crystal & space group & case & method & remark & result & experimental value \\
\hline
monoclinic CuF₂ & - & - & DFT-r2SCAN & without LO-TO splitting & maximum zone-center phonon frequency (no LO-TO splitting) 538 cm-1 & - \\
AgAsF6 & P-31c & - & DFT-r2SCAN & - & frequency ω of the strongest infrared-active mode 658 cm-1; intensity of the strongest IR band 506 km/mol; total IR intensity 1564 km/mol; ω_LO,max 729 cm-1 & - \\
Pa-3 MgTe2(100) on R-3m BaNiF6(10-10) & - & - & r²SCAN+rVV10 & - & work of interfacial separation 0.95 J m⁻²; minimum distance across the interface d_min 1.91 angstrom; dipole-induced potential shift at the interface -2.01 eV & - \\
C1b MnAuSb & - & - & DFT-r2SCAN & - & ε″ (interband, 3 eV) 17; ε″ (interband, 5 eV) 9.0 & - \\
BaZnSi & P6₃/mmc, #194 & - & DFT-r2SCAN & - & T_c assuming an effective Coulomb repulsion μ* of 0.10 0.00 K; T_c assuming an effective Coulomb repulsion μ* of 0.16 0.00 K & - \\
Zr₄CS₅ & C2/m, #12 & - & DFT-r2SCAN & - & calculated electronic band gap 0.00 eV & - \\
Te & P3121 & -1% uniaxial strain along [0001] & DFT-HSE06 & - & V/N 36.7 Å3/atom & unstrained Te (P3121): volume 33.94 Å³/atom (diffraction) \\
Mn5Si3-type Zr5Si3 & P63/mcm & at 300 K & DFT-r2SCAN & - & median phonon MFP for thermal transport 100 nm; thermal-conductivity-weighted median phonon group velocity 3.6 km/s; median lifetime of the phonons responsible for heat conduction 31 ps & - \\
Sr₅Ga₂Ge & I4/mcm, #140 & - & DFT-r2SCAN & - & n(Ga 4s) per atom summed over filled states 1.5; occupied Ga 4s band center relative to the Fermi level -5.81 eV; n(Ga 4p) per atom summed over filled states 3.1; occupied Ga 4p band center relative to the Fermi level -1.19 eV; n(Ge 4s) per atom summed over filled states 1.8; occupied Ge 4s band center relative to the Fermi level -7.49 eV & - \\
CaZrSiGeO₇ & P1, #1 & - & DFT-PBEsol & - & electron band mass 0.56 m_e & - \\
Co₄RhS₈ & C2/m, #12 & - & DFT-r2SCAN & - & plasma frequency ω_p 1.89 eV; v_F,rms 1.82 ×10⁵ m/s; electrical resistivity times electron MFP 28.2 ×10⁻¹⁶ Ω m²; minimum plasma frequency 1.40 eV; ħω_p (max) 2.13 eV; resistivity–mean free path product along the best axis 24.4 ×10⁻¹⁶ Ω m² & - \\
A15 Nb3Ge & Pm-3n & - & DFT-r2SCAN & - & color coordinate L* 80; a* 0.00; yellowness (b*) 2; metric chroma C*_ab 2 & - \\
AgScF₅ & Immm, #71 & - & DFT-HSE06 & - & calculated smallest direct band-gap energy E_g,dir 2.93 eV & - \\
Sc₃ZnN & P6₃/m, #176 & - & DFT-PBEsol & - & DOS within ~0.2 eV of E_F 0.502 states/eV per atom; G_VRH 33.54 GPa; VRH Young's modulus 88.91 GPa; c11 168.8 GPa; c12 58.35 GPa; c13 30.39 GPa & - \\
Sc₃RhPd₂Ga₃ & P-62m, #189 & - & DFT-r2SCAN & - & mean atoms-in-molecules (AIM) charge on Sc 1.59 e; mean atoms-in-molecules (AIM) charge on Rh -1.18 e; mean atoms-in-molecules (AIM) charge on Pd -1.47 e; mean atoms-in-molecules (AIM) charge on Ga -0.22 e & - \\
In3NAsSb & P3m1 & -0.5% uniaxial strain along [1-100] & MS2 & - & DOS within ~0.2 eV of E_F 0.169 states/eV per atom & - \\
Sc₃BiAsO & P2₁/m, #11 & - & DFT-r2SCAN & - & ε″ (interband, 0.5 eV) 22; ε″ (interband, 0.75 eV) 13; ε″ (interband, 1 eV) 7.1; ε″ (interband, 1.25 eV) 5.3; ε″ (interband, 1.5 eV) 5.9; ε″ (interband, 2 eV) 9.6 & - \\
oP10-CrB₄ & - & - & DFT-r2SCAN & - & bulk modulus 282 GPa & bulk modulus 230 GPa (powder, high-pressure X-ray diffraction) \\
Cu8As & I4/mmm & - & DFT-r2SCAN & metallic, and in good metals electrons carry most of the heat & bulk/shear modulus ratio 3.31; compressional wave velocity 4.85 km/s; sound velocity v_T (shear mode) 2.25 km/s; average speed of sound 2.53 km/s; T_D 330 K; minimum lattice contribution to the thermal conductivity 0.99 W m⁻¹ K⁻¹ & - \\
TiTaMo2 & P4/mmm & - & DFT-r2SCAN & - & ΔE_f -0.10 eV/atom & - \\
Ba2SrPbSe4 & P2/m & - & r²SCAN+rVV10 & - & centre of gravity of the occupied Se 4p states with respect to the top of the valence band -1.24 eV & - \\
MgRhCu₂ & P4/mmm, #123 & - & DFT-r2SCAN & - & plasma frequency ω_p 5.60 eV; v_F,rms 5.42 ×10⁵ m/s; electrical resistivity times electron MFP 9.35 ×10⁻¹⁶ Ω m²; minimum plasma frequency 5.38 eV; ħω_p (max) 5.71 eV; resistivity–mean free path product along the best axis 9.16 ×10⁻¹⁶ Ω m² & - \\
YRu₂Si₂ & I4/mmm, #139 & - & DFT-r2SCAN & - & total magnetic moment per atom 0.00 μB per atom & - \\
AgGa₂Al₆ & C2/c, #15 & - & DFT-r2SCAN & - & hyperbolic window width 0.00 eV; mean imaginary dielectric constant ε₂ due to interband transitions at wavelengths of 800 to 2500 nm 118 & - \\
Ba₃UZr₂O₉ & P-3m1, #164 & - & r²SCAN+U & has imaginary modes; without LO-TO splitting & maximum zone-center phonon frequency (no LO-TO splitting) 765 cm-1 & - \\
CaSeO₃ & P2₁, #4 & - & DFT-r2SCAN & - & 11 component of the elastic stiffness tensor in Voigt notation 17.6 GPa; 12 component of the elastic stiffness tensor in Voigt notation 14.7 GPa; 13 component of the elastic stiffness tensor in Voigt notation 12.5 GPa; 22 component of the elastic stiffness tensor in Voigt notation 92.0 GPa; 23 component of the elastic stiffness tensor in Voigt notation 16.4 GPa; 33 component of the elastic stiffness tensor in Voigt notation 58.7 GPa & - \\
Zr₂TeS₃ & C2/m, #12 & electrons in the conduction band & HSE06 + SOC & - & thermopower at 600 K for a doping level of 1e+18 cm⁻³ 129 uV/K; thermopower at 600 K for a doping level of 1e+19 cm⁻³ -334 uV/K; thermopower at 600 K for a doping level of 1e+20 cm⁻³ -292 uV/K; thermopower at 600 K for a doping level of 1e+21 cm⁻³ -126 uV/K & - \\
Er₃GaS₆ & Cmc2₁, #36 & - & DFT-r2SCAN & - & max. EO coefficient r_ij 2.54 pm/V; largest EO figure of merit n³r 38.7 pm/V; max. EO figure of merit n³r/ε_r (ε_r parallel to the field) 3.06 pm/V & - \\
Y₂MnRh₃ & R-3m, #166 & - & DFT-r2SCAN & metallic, and in good metals electrons carry most of the heat & bulk/shear modulus ratio 2.71; compressional wave velocity 4.85 km/s; sound velocity v_T (shear mode) 2.41 km/s; average speed of sound 2.71 km/s; T_D 309 K; minimum lattice contribution to the thermal conductivity 0.79 W m⁻¹ K⁻¹ & - \\
In2Al2N3P & P3m1 & (11-20) surface, 5.1 Å film & DFT-HSE06 & - & calculated min. direct gap 1.765 eV & - \\
Na₆CaI₈ & Fm-3m, #225 & at 300 kelvin & r²SCAN+rVV10 & - & 50% quantile of the κ_L-weighted phonon frequency distribution for a 100 nm grain size 32 cm-1; 90% quantile of the κ_L-weighted phonon frequency distribution for a 100 nm grain size 65 cm-1 & - \\
Zr₃Se₄TeS & Cm, #8 & - & N12-SX & - & calculated electronic band gap 0.87 eV & - \\